{"formula": "GaV4S8", "sg": "F-43m", "expt.": "GaV4S8 (R3m): ordered moment 0.3 μB (for V, the larger of two sites' moments, at 1.5 K, by neutron diffraction, on a powder)", "xc": "MS2", "site-resolved spin magnetic moment of V [μB]": 1.50}